DFT results

We ran LDA on the strontium manganese nitride Sr3MnN3 (space group No. 176) and found that its net spin moment is 0.2 μB/atom. When the Au-In-Sn compound AuInSn (space group No. 62) is calculated with HSE06, the calculated E_gap is 0.0 eV. We ran MACE-MPA-0 (machine-learned potential) on the Fe-Pd-Ni compound FePdNi4 (space group No. 216) (remark: without LO-TO splitting) and found that its highest Γ-point phonon frequency is 392 cm-1. When Li2ZnSi (P-3m1) is measured, the volume is 16.06 Å³/atom (diffraction). When Li2ZnSi (space group F-43m) is calculated with PBEsol, the volume is 13 Å³/atom.